## hexagonal yttrium cadmium germanide YCdGe [P6_3/mmc, no. 194]
PET-OMat-S (machine-learned potential) results
bulk modulus: 65 GPa

## Sr2TeS [P4/mmm]
PET-OMAD-S (machine-learned potential) results
bulk modulus: 45 GPa

## hexagonal close-packed sodium
PBEsol results
bulk modulus: 8 GPa
measured: Na (phase not stated): bulk modulus 6.8 GPa (measurement temperature between 1 and 300 K)

## cubic intermetallic Sc3BePb [Pm-3m, no. 221]
r2SCAN results
bulk modulus: 61 GPa

## tetragonal intermetallic Ce2IrIn8 [P4/mmm, no. 123]
PBE results
bulk modulus: 64 GPa
measured: bulk modulus 69.4 GPa (tetragonal Ho2CoGa8 type, powder, 295 K, high-pressure x-ray diffraction)

## WRhB [Cmcm], no spin
r2SCAN results
bulk modulus: 314 GPa

## L12 AuCu3 [Pm-3m, no. 221]
PBEsol results
bulk modulus: 171 GPa
measured: bulk modulus 152 GPa

## cubic Ca3NSb [Pm-3m, no. 221]
PBEsol results
bulk modulus: 62 GPa

## vacancy-ordered double perovskite rubidium hexachloroplatinate(IV), using the Cs2PtCl6 cell parameters
PET-MAD-S 1.6 (machine-learned potential) results
bulk modulus: 7 GPa

## hexagonal-diamond germanium [P6_3/mmc, no. 194]
PET-OMAD-S (machine-learned potential) results
bulk modulus: 60 GPa
measured: Ge (Fd-3m): bulk modulus 74.9 GPa (298 K)

## hexagonal intermetallic YAg2 [P6/mmm, no. 191]
r2SCAN results
bulk modulus: 72 GPa

## Cu3AgBr4 [Pm-3m]
GFN1-xTB (tight binding) results
bulk modulus: 65 GPa